DFT results

We ran HSE06+D3(BJ) on Ga2Al2Te5S (Cm) (remark: doubtful: this method may have relaxed the cell to another structure than the given one) and found that its computed VBM–CBM gap is 1.03 eV. When Zn$_{3}$Pt$_{2}$Sr$_{4}$ (C2/m) is calculated with r2SCAN, the optical dielectric constant (real part, 633 nm) is -7.0 and the absorptive part ε$_{2}$ of the complex permittivity for 633 nm light is 11. We ran r2SCAN on GeNb$_{2}$O$_{6}$ (Cc) (remark: without LO-TO splitting) and found that its ω$_{max}$(Γ) is 911 cm-1. We ran r2SCAN+rVV10 on C$_{6}$H$_{18}$I$_{4}$N$_{2}$Pb (P2$_{1}$/c) and found that its density-of-states mass m$_{d}$* for holes is 1.1 m0, its effective density of states in the valence band at 300 K is 2.9e+19 per cm³ and its VB1–VB2 splitting is 0.34 eV. We ran r2SCAN+U on MnNa$_{2}$F$_{4}$ (Pbam) and found that its valence-band separation E$_{v1}$ − E$_{v2}$ within the VBM spin channel is 0.36 eV. We ran HSE06 on PbCdAg$_{2}$S$_{3}$Te (Cm) (remark: doubtful) and found that its computed smallest direct gap is 0.236 eV. We ran PBE0 on the F–H complex ($\mathrm{F_{i}}$–$\mathrm{H_{i}}$) in baddeleyite (zirconia) (remark: F_i–H_i can rearrange into a lower defect; the host may rearrange around F_i(0); F_i can rearrange into a lower defect) and found that its binding energy (($\mathrm{F_{i}}$-$\mathrm{H_{i}}$) (q = +1) formed from $\mathrm{F_{i}}$ (q = 0) + $\mathrm{H_{i}}$ (q = +1), positive = bound) is 0.29 eV. We ran HSE06 on Sn$_{6}$Cu$_{3}$Ag$_{2}$Co (P3m1) (remark: doubtful: it includes the strain energy of another functional's geometry) and found that its heat of formation is 0.07 eV atom⁻¹. We ran r2SCAN+rVV10 on Nb$_{2}$O$_{5}$ (niobium pentoxide) (Pmma) and found that its computed smallest direct gap is 2.381 eV. In experiments on Nb2O5 (orthorhombic, Pbam), the band gap is 3.5 eV. When alarsite (aluminum arsenate) is calculated with r2SCAN+rVV10, the net spin moment is 0.00 μ_B/atom. We ran r2SCAN on ZnSrOSe (P6$_{3}$mc) and found that its computed VBM–CBM gap is 2.64 eV. We ran SCAN+rVV10 on C18H10F2N2O4 (P21/c) and found that its atomic volume is 9.2 Å³/atom. In the lab, it shows a volume of 10.41 Å³/atom (293 K, diffraction). We ran optB86b-vdW on spinel cadmium chromium selenide and found that its bulk modulus B$_{0}$ is 71 GPa. Experiment gives it a bulk modulus of 81 GPa (powder, 300 K, synchrotron XRD in helium). When Cs$_{2}$Se$_{3}$ (Cmc2$_{1}$) is calculated with r2SCAN+rVV10 and r2SCAN (remark: signs depend on the cell's orientation), the piezoelectric stress coefficient e$_{15}$ is 0.05 C/m², the piezoelectric stress coefficient e$_{24}$ is -0.03 C/m², the piezoelectric stress coefficient e$_{31}$ is 0.20 C/m², the piezoelectric stress coefficient e$_{32}$ is 0.02 C/m² and the piezoelectric stress coefficient e$_{33}$ is 0.06 C/m². We ran r2SCAN on Al$_{3}$Ir$_{2}$NiTiHf$_{2}$ (Amm2) and found that its atomic volume is 15.9 Å³/atom. We ran r2SCAN+rVV10 on C$_{16}$H$_{12}$CdN$_{6}$O$_{4}$ (C2/c) and found that its density of states effective mass for electrons is 10 m0, its effective density of states for electrons at T = 300 K is 8.3e+20 per cm³, its energy separation to the next conduction band is 0.00 eV, its hole effective mass m$_{p}$* is 13 m0, its density-of-states mass m$_{d}$* for holes is 17 m0 and its effective density of states in the valence band at 300 K is 1.8e+21 per cm³. When the (112) BiOSe surface (I4/mmm) (Bi-terminated, with Se beneath, from the bulk band edges) is calculated with HSE06, the CBM depth below vacuum is 3.86 eV. When Ag$_{2}$LaF$_{6}$ (C2/m) is calculated with r2SCAN, the logarithmic volume derivative of the magnetic moment is -0.09 and the bulk modulus is 42.8 GPa. We ran r2SCAN on the (10-1) surface of Ta2SeS2 (P21/m) and found that its surface formation energy is 0.23 J m⁻². When La2VAgN (P4/mmm) is calculated with r2SCAN, the (ρλ)_max (worst transport axis) is 18.7 ×10⁻¹⁶ Ω m² and the spin polarization of the current is 8 %. We ran r2SCAN on Pt$_{8}$CoFe$_{2}$ (C2/m) and found that its N(E$_{F}$) with SOC is 0.72 per eV per atom and its atomisation energy per atom including spin-orbit effects is 5.19 eV atom⁻¹. We ran r2SCAN+rVV10 on C$_{11}$H$_{9}$BrCl$_{2}$O$_{2}$ (P$\bar{1}$) and found that its atomic volume is 11.4 Å³/atom. We ran r2SCAN on Nb5VMo6 (Immm) and found that its heat of formation is -0.11 eV atom⁻¹. We ran r2SCAN on IrGd$_{2}$O$_{6}$ (P2$_{1}$2$_{1}$2$_{1}$) and found that its hole effective mass along the b axis is 15 m0, its hole effective mass along the c axis is 23 m0 and its hole effective mass along [100] is 25 m0. When SnCuPd$_{2}$ (I4/mmm) is calculated with MACE-MPA-0 (machine-learned potential), the stiffness matrix element C44 is 61.80 GPa, the Voigt-Reuss-Hill Poisson ratio ν$_{VRH}$ is 0.353, the v$_{L}$ (polycrystal) is 4.218 km/s, the v$_{t}$ (polycrystal) is 2.012 km/s and the θ$_{D}$ from elastic constants is 269.3 K. When C$_{11}$H$_{11}$NO$_{5}$ (P$\bar{1}$) is calculated with r2SCAN+rVV10, the NN H–O separation is 0.97 Å, the NN C–H separation is 1.08 Å, the NN C–O separation is 1.22 Å, the NN O–N separation is 1.23 Å and the distance between nearest carbon atoms is 1.33 Å. When the Fe-for-Ga or Fe-for-In substitution at the heterointerface of In$_{0.5}$Ga$_{0.5}$P on (001)-oriented GaAs (1.56×10¹⁴ atoms/cm²) is calculated with r2SCAN, the E(In site, bulk In$_{0.5}$Ga$_{0.5}$P) − E(main interface site) is 0.04 eV and the E(Ga site, bulk In$_{0.5}$Ga$_{0.5}$P) − E(main interface site) is -0.02 eV. When In$_{2}$PtY$_{8}$ (C2/m) is calculated with r2SCAN, the colour parameter L* is 77, the CIE a* is 1, the CIELAB b* is 6 and the CIE 1976 a,b chroma is 7. We ran r2SCAN with HSE06 band edges on 4H-SiC (000$\bar{1}$) contacted by AuPb$_{2}$ (remark: this method failed its lab check) and found that its Schottky barrier Φ$_{n}$ is 1.52 eV and its Schottky barrier Φ$_{p}$ is 1.61 eV. When Ni$_{2}$K$_{2}$TeO$_{6}$ (C2/m) is calculated with r2SCAN+U, the hole effective mass along the b axis is 5.5 m0 and the m$_{h}$* (5° from a) is 22 m0. We ran r2SCAN on the (101) FeHfSi surface (Pnma) (HfSi-terminated, with Hf beneath) and found that its surface relaxation Δz of the outer Hf atoms (relative to the slab center, outward positive) is -0.16 Å and its surface relaxation Δz of the outer Si atoms (relative to the slab center, outward positive) is 0.06 Å. When AgLaSe$_{2}$ (P2$_{1}$2$_{1}$2$_{1}$) is calculated with r2SCAN+rVV10, the heat of formation is -1.46 eV atom⁻¹.